First-principles data

compound  symmetry  case  theory  result  measured
ordered Hf0.5Zr0.5Ni2B2  Cmmm  -  HSE12s  calculated Eg 0.0 eV  -
ZnNi2Sb  Fm-3m  -  optB88-vdW  volume per atom 14 Å³ per atom  -
BeOsSi  I4mm  -  r2SCAN  hull distance 7 meV atom⁻¹; cohesive energy Ec 6.04 eV per atom; crystal density 11.14 g/cm³; formation energy with SOC -0.488 eV per atom  -
AlCCr3  Pm-3m  -  r2SCAN  incompressibility 160 GPa  -
C28H14Cl2N4  P-1  -  r²SCAN+rVV10 shifted to the HSE06 gap  refractive index in the long-wavelength limit 3.17; clamped-ion dielectric permittivity ε(∞) 10.0; long-wavelength refractive-index anisotropy 2.087; birefringence at a wavelength of 589 nm 4.672; direct absorption edge (α = 1 μm⁻¹) 0.39 eV; calculated energy difference ΔE (absorption onset minus band gap) 0.01 eV  -
stannite-type copper manganese tin selenide  -  (103) surface, terminated by a half-occupied layer of Mn over Se, from the bulk band edges  r2SCAN  surface electron affinity χ 5.1 eV  -
Hf2MoNi  P4/mmm  -  r2SCAN  Fermi-level density of states g(EF) in the presence of SOC 0.80 per eV per atom  -
ordered In0.5Ga0.5S  R3m  +1% [0001] uniaxial strain, lateral dimensions fixed  r²SCAN+D3(BJ)  calculated Eg 1.6 eV  -
AlLu2Ni2  Immm  -  r2SCAN  rigidity modulus 45.8 GPa; Young modulus 120 GPa; Poisson's ratio 0.31; crystal density 9.39 g/cm³; bulk modulus under hydrostatic loading 107 GPa; universal anisotropy 0.58  -
Sc3Au4Zn2  Amm2  -  r2SCAN  principal component of the electric field gradient at the zinc site 2.09 ×10²¹ V/m²; quadrupole asymmetry parameter for zinc 0.65; Zn quadrupolar coupling constant CQ (absolute value) 6.16 MHz; highest nuclear quadrupole resonance frequency of zinc 1.73 MHz  -
BiBrCa4Te2  P2  -  r²SCANh  calculated Eg 1.8 eV  -
CoCr2Ni3  P2/c  -  r2SCAN  mean atoms-in-molecules (AIM) charge on Cr 0.69 e; mean atoms-in-molecules (AIM) charge on Co -0.16 e; mean atoms-in-molecules (AIM) charge on Ni -0.41 e  -
GaMoPt6  P4/mmm  -  r²SCAN+SOC  magnetic anisotropy constant K -0.20 MJ/m³; E_MCA -0.15 meV per magnetic atom; spin magnetization μ₀M 0.11 T  -
Y2Rh3Ga  R-3m  -  r2SCAN  transition temperature Tc calculated with μ* set to 0.10 0.19 K; transition temperature Tc calculated with μ* set to 0.16 0.00 K  -
Al2AsIn5Sb6  R3m  -  PBEsol  calculated Eg 0.0 eV  -
As6BaPt4  C2/c  -  r2SCAN  clamped-ion dielectric permittivity ε(∞) 19.9; ε0 − ε∞ 4.85; refractive index 4.46; birefringence 0.120; normal-incidence reflectance below the band gap 0.402; αe 45.6 Å³ per formula unit  -
CuY2Zr  P4/mmm  -  r2SCAN  bare plasma frequency ωpl 3.44 eV; vF,rms 3.56 ×10⁵ m/s; ρ0 × λ 15.6 ×10⁻¹⁶ Ω m²; lowest Drude plasma frequency 3.21 eV; Drude plasma energy (maximum over directions) 3.55 eV; figure of merit ρλ along the optimal transport axis 14.3 ×10⁻¹⁶ Ω m²  -
La2NiPd3Al4  P-4m2  -  r2SCAN  imaginary part of the interband dielectric function at 3 eV 6.7; imaginary part of the interband dielectric function at 5 eV 5.7  -
KTP-type thallium titanyl phosphate  -  -  r2SCAN  volume per atom 14 Å³ per atom  volume 13.72 Å³/atom (293 K, diffraction)
Co3Fe  I4/mmm  (100) surface, d_slab = 8.7 Å  PBEsol  workfunction 4.7 eV  -
Sc2Zn6Zr  P6/mmm  -  r2SCAN  optical absorption per unit volume of a small spherical particle in water between 400 and 700 nm 22 μm²/μm³; optical absorption per unit volume of a small spherical particle in water between 700 and 1350 nm 6.5 μm²/μm³  -
CuFeRh4Se8  F-43m  -  r2SCAN  volume per atom 20 Å³ per atom  -
AlCo2Ti  P4/mmm  zirconium dopant on a titanium site, on 1 of 8 sublattice sites  optPBE-vdW  ΔE_sub 0.6 eV  -
Ag2GaSr4  R-3m  -  r2SCAN  imaginary part of the interband dielectric function at 3 eV 4.8; imaginary part of the interband dielectric function at 5 eV 3.8  -
GeNiSe3  C2/m  -  r²SCAN+rVV10  pressure derivative of the band gap -109 meV/GPa; calculated V(dE_g/dV) 2.40 eV; calculated volume deformation potential of the minimum direct band gap 2.07 eV; bulk modulus under hydrostatic loading 22.0 GPa  -
Mn5O8Sn  P1  -  HSE06  maximum magnitude of the atomic-sphere moment μ(Mn) 4.17 μ_B; maximum magnitude of the atomic-sphere moment μ(O) 0.13 μ_B  -
Ag4Al2Y  I4/mmm  (110) surface  r2SCAN  specific surface energy 1.1 J/m2  -
TlReCl4  P-1  -  r²SCAN+rVV10  nearest-neighbour Re–Re distance 2.24 Å; Re–Cl nearest-neighbor distance 2.32 Å; Tl–Cl nearest-neighbor distance 3.08 Å  -
indium sulphide (In2S3)  P6_1  -  r²SCAN+rVV10 and r²SCAN  maximum squared thickness-shear coupling factor 1.4 %; maximum effective transverse piezoelectric coefficient e31,f 0.18 C/m2; maximum piezoelectric energy-harvesting figure of merit (FOM) 0.36 GPa  -
I2Sr2Te  P-3m1  -  LDA  average electron effective mass 0.50 m0  -
In4La5Sr  P4/mmm  -  r2SCAN  mean Bader atomic volume of strontium 33.8 Å^3; mean Bader atomic volume of lanthanum 33.2 Å^3; mean Bader atomic volume of indium 36.9 Å^3  -
IrNi4Sc  F-43m  -  r2SCAN  volume per atom 12 Å³ per atom  -